Measurements on CdSe (cubic, F-43m, Z = 4, 300 K) yield a volume of the unit cell of 221.4 Å³.
Measurements on SiC (β zincblende, F-43m, 8 atoms per cell, high-purity) yield a volume of the unit cell of 82.85 Å³.
Measurements on Co3O4 (spinel, Fd-3m, Z = 8) yield a volume of the unit cell of 524.8 Å³.
Measurements on Rb4Mo21S25 (R-3c, hexagonal axes, 300 atoms per cell, diffraction) yield a volume of the unit cell of 6312 Å³.
Measurements on Y2Mn2O7 (Fd-3m, Z = 8) yield a volume of the unit cell of 973.8 Å³.
Measurements on HoB4 (P4/mbm, 20 atoms per cell, 295 K, synchrotron powder XRD) yield a volume of the unit cell of 201.2 Å³.
Measurements on GeO2 (P42/mnm, Z = 2, diffraction) yield a volume of the unit cell of 55.36 Å³.
Measurements on C3H7O3 (P21, 52 atoms per cell, 100 K, diffraction) yield a volume of the unit cell of 397 Å³.